{"formula": "PtPdSi", "sg": "I-4m2", "case": "(100) surface, 10.1 Å film", "xc": "DFT (r2SCAN)", "DOS near EF (about ±0.2 eV) [states/eV per atom]": 0.328}
{"formula": "A15 Zr3Sn", "xc": "DFT (PBE)", "DOS near EF (about ±0.2 eV) [states/eV per atom]": 1.417}
{"formula": "CaPd2Si2", "sg": "I4/mmm", "xc": "DFT (r2SCAN)", "DOS near EF (about ±0.2 eV) [states/eV per atom]": 0.491}
{"formula": "B2 IrAl", "sg": "Pm-3m", "case": "-0.5% biaxial strain parallel to (001)", "xc": "DFT (PBEsol)", "remark": "doubtful", "DOS near EF (about ±0.2 eV) [states/eV per atom]": 0.245, "average vF [10⁵ m/s]": 3.819}
{"formula": "BaAlGe", "sg": "P-6m2", "xc": "DFT (PBEsol)", "DOS near EF (about ±0.2 eV) [states/eV per atom]": 0.564, "average vF [10⁵ m/s]": 4.364, "shear modulus (VRH average) [GPa]": 36.32, "Young's modulus E in the Hill approximation [GPa]": 86.89, "elastic constant C11 [GPa]": 108.8, "elastic constant C12 [GPa]": 30.32}
{"formula": "NiCuAl(100) surface", "sg": "Imm2", "case": "film 6.8 angstroms in thickness", "xc": "DFT (LDA)", "DOS near EF (about ±0.2 eV) [states/eV per atom]": 0.576}
{"formula": "ZrC", "sg": "Fm-3m", "case": "at the lattice parameters of TiC", "xc": "AM05", "DOS near EF (about ±0.2 eV) [states/eV per atom]": 0.125}
{"formula": "AgZn", "sg": "P4/mmm", "case": "+1.5% shear strain between [110] and [001]", "xc": "TPSS", "DOS near EF (about ±0.2 eV) [states/eV per atom]": 0.243, "average vF [10⁵ m/s]": 14.32, "E_strained − E_unstrained [meV per atom]": 0.766, "shear stress τ [GPa]": 0.981}
{"formula": "W", "xc": "DFT (LDA)", "DOS near EF (about ±0.2 eV) [states/eV per atom]": 0.462, "average vF [10⁵ m/s]": 8.559, "shear modulus (VRH average) [GPa]": 157.4, "Young's modulus E in the Hill approximation [GPa]": 409.2, "elastic constant C11 [GPa]": 568.1, "elastic constant C12 [GPa]": 227.1, "observed": "shear modulus = 150 GPa, Young's modulus = 410 GPa (bcc, 293 K), C11 = 501 GPa (bcc, single crystal, 298 K), C12 = 204.4 GPa (single crystal, 300 K)"}
{"formula": "theta-TaN", "case": "under an applied pressure of 3 GPa", "xc": "MS2", "DOS near EF (about ±0.2 eV) [states/eV per atom]": 0.028}
{"formula": "GeSi4C4Sn", "sg": "P3m1", "case": "-1% biaxial strain parallel to (10-10)", "xc": "GFN1-xTB (tight binding)", "DOS near EF (about ±0.2 eV) [states/eV per atom]": 0.054, "E_strained − E_unstrained [meV per atom]": 2.805, "mean biaxial stress (tension positive) [GPa]": -3.422}
{"formula": "full-Heusler TiNi2Sn", "xc": "DFT (r2SCAN)", "DOS near EF (about ±0.2 eV) [states/eV per atom]": 0.612, "average vF [10⁵ m/s]": 3.361}
{"formula": "ScAg2", "sg": "I4/mmm", "case": "at the lattice parameters of ScCu2", "xc": "DFT (PBEsol)", "DOS near EF (about ±0.2 eV) [states/eV per atom]": 0.321, "average vF [10⁵ m/s]": 5.668, "Drude plasma energy ħω_p averaged over directions [eV]": 4.756, "in-plane Drude plasma frequency [eV]": 5.098, "Drude plasma energy ħω_p along the c axis [eV]": 3.985, "orientationally averaged ρλ figure of merit [10⁻¹⁶ Ω m²]": 14.39}
{"formula": "hcp Li", "sg": "P63/mmc", "case": "-3% [0001] uniaxial strain", "xc": "DFT (PBE)", "DOS near EF (about ±0.2 eV) [states/eV per atom]": 0.481, "average vF [10⁵ m/s]": 7.668, "Drude plasma energy ħω_p averaged over directions [eV]": 6.563, "in-plane Drude plasma frequency [eV]": 6.449, "Drude plasma energy ħω_p along the c axis [eV]": 6.785, "orientationally averaged ρλ figure of merit [10⁻¹⁶ Ω m²]": 9.598, "observed": "unstrained Li (Im-3m): plasma energy = 6.4 eV (by fitting optical data)"}
{"formula": "gamma-MoC", "sg": "P-6m2", "xc": "DFT (PBE)", "DOS near EF (about ±0.2 eV) [states/eV per atom]": 0.214, "average vF [10⁵ m/s]": 5.602, "Drude plasma energy ħω_p averaged over directions [eV]": 4.170, "in-plane Drude plasma frequency [eV]": 4.334, "Drude plasma energy ħω_p along the c axis [eV]": 3.820, "orientationally averaged ρλ figure of merit [10⁻¹⁶ Ω m²]": 16.57}
{"formula": "fluorite-type ScH2", "xc": "rSCAN", "DOS near EF (about ±0.2 eV) [states/eV per atom]": 0.220, "average vF [10⁵ m/s]": 5.963}
{"formula": "Ta2NbN3(10-10) surface", "sg": "P-62c", "case": "film 13.6 angstroms in thickness", "xc": "DFT (LDA)", "DOS near EF (about ±0.2 eV) [states/eV per atom]": 0.391}
{"formula": "Be", "sg": "P63/mmc", "case": "+1.5% equibiaxial strain in (10-10), other strain components zero", "xc": "DFT (r2SCAN)", "DOS near EF (about ±0.2 eV) [states/eV per atom]": 0.058, "Drude plasma energy ħω_p averaged over directions [eV]": 5.732, "orientationally averaged ρλ figure of merit [10⁻¹⁶ Ω m²]": 20.13, "E_strained − E_unstrained [meV per atom]": 3.728, "mean biaxial stress (tension positive) [GPa]": 4.926}
{"formula": "Ti2CuAl", "sg": "P4/mmm", "xc": "vdW-DF", "DOS near EF (about ±0.2 eV) [states/eV per atom]": 0.977}
{"formula": "TiAu2Al", "sg": "Fm-3m", "xc": "DFT (LDA)", "DOS near EF (about ±0.2 eV) [states/eV per atom]": 0.561, "average vF [10⁵ m/s]": 4.397}
{"formula": "L12 ZrIr3", "sg": "Pm-3m", "xc": "DFT (PBEsol)", "DOS near EF (about ±0.2 eV) [states/eV per atom]": 0.672, "average vF [10⁵ m/s]": 5.246, "shear modulus (VRH average) [GPa]": 167.1, "Young's modulus E in the Hill approximation [GPa]": 422.4, "elastic constant C11 [GPa]": 445.3, "elastic constant C12 [GPa]": 225.1}
{"formula": "NbSe2", "case": "2D slab, bilayer, 180° twist, Se on top of Se", "xc": "PBE+D3(BJ)", "DOS near EF (about ±0.2 eV) [states/eV per atom]": 0.890, "interlayer binding energy of the bilayer [J/m²]": 0.401}
{"formula": "rock-salt TiN", "sg": "Fm-3m", "xc": "DFT (PBE)", "DOS near EF (about ±0.2 eV) [states/eV per atom]": 0.425, "average vF [10⁵ m/s]": 7.029}
{"formula": "WMo2", "sg": "I4/mmm", "xc": "DFT (r2SCAN)", "DOS near EF (about ±0.2 eV) [states/eV per atom]": 0.514, "average vF [10⁵ m/s]": 7.591}